First-principles data

Pb₃InRu₄O₁₄ (#5) by DFT (r2SCAN) => density 8.29 g/cm³, energy above competing phases 20 meV/atom, cohesive energy 4.72 eV/atom, states at Fermi level 0.25 per eV per atom
α-NbPd₃, -0.5% equibiaxial strain in (110) by DFT (PBEsol) => volume 14.9 Å³ per atom [experimental value: unstrained NbPd3 (I4/mmm): volume = 15.01 Å³/atom (diffraction)]
Sr2MnInTe5 (Cmc21) by r2SCAN+rVV10 => calculated band gap 0.00 eV
La₂CoIr₃Si₄ (#115) by DFT (r2SCAN) => plasma frequency 2.93 eV, rms Fermi velocity 3.18 ×10⁵ m/s, resistivity times mean free path 20.5 ×10⁻¹⁶ Ω m², lowest plasma frequency 1.45 eV, highest plasma frequency 3.44 eV, resistivity times mean free path along best axis 15.7 ×10⁻¹⁶ Ω m²
W₄Ru₂CoCu (#38) by PBEsol+DMFT => largest lasting moment of a d shell in the paramagnet 0.281 μB, largest instantaneous moment of a d shell 1.518 μB, mass enhancement of the quasiparticles 1.182
Mn₂Pd₆B (#225) by DFT (r2SCAN) => unscreened plasma energy of free electrons 4.65 eV, lowest plasmon 22.69 eV, plasmonic quality −ε1/ε2 at 633 nm 0.23, sunlight absorbed by an opaque piece 40 %, daylight through a 10 nm film 18 %, mean interband ε2 from 800 to 2500 nm 24
CaCuPuS₃ (#63) by hybrid DFT (HSE06) => calculated least direct gap 1.72 eV
Ti₄Al₅ (#139), neutral Ti on the Al site (Ti_Al) (next to 8 Al and 4 Ti), cell size N_atoms = 27 by hybrid DFT (HSE06) => density of states within about 0.4 eV of the Fermi level 0.595 states/eV per atom
ordered Ga₀.₅In₀.₅As₀.₅Sb₀.₅ (#156) by PET-MAD-S 1.6 (machine-learned potential) => lowest optical phonon at the zone centre (negative if imaginary) 26.63 cm⁻¹
MoRuNiAl (F-43m), on the lattice of TiRuNiAl by HISS => density of states within about 0.2 eV of the Fermi level 0.282 states/eV per atom, spin polarisation near the Fermi level 98.39 %, largest spin moment on one atom 1.413 μB
AmZn₃As₃ (#194) by DFT (r2SCAN) => sizes of spin moments (with spin-orbit coupling, Am) 5.94 μB
manganese(II) nitride (Mn₃N₂) (#139), [001] axis strained by +3%, remaining dimensions unchanged by DFT (PBEsol) (remark: not the ground state) => mean distance to the nearest neighbour 1.940 Å, shortest distance from Mn to its first shell of neighbours 1.900 Å, longest distance from Mn to its first shell of neighbours 2.006 Å
melt-quenched amorphous Al₂₈.₅₇Mg₁₄.₂₉O₅₇.₁₄, B substitutional on Al (B_Al) by hybrid DFT (HSE06) (remark: this method failed its lab check; a learned potential made the glass; often metastable; the carrier often lies away from the defect) => standard deviation over sites of the transition level above valence band (0/-1) 0.31 eV
ZnInGaTeSe₃ (#1) by r2SCAN+rVV10 => mean on site force constant (Zn) 93 N/m, mean on site force constant (In) 137 N/m, mean on site force constant (Ga) 148 N/m, mean on site force constant (Te) 122 N/m, mean on site force constant (Se) 123 N/m
Mg₂VRh₅B₂ (#127), (310) face by r2SCAN+rVV10 => surface energy 2.45 J/m²
Ba₄Bi₂O₉ (#194), (101̄0) face by DFT (r2SCAN) (remark: perhaps lowered by a distortion) => surface energy 0.69 J/m²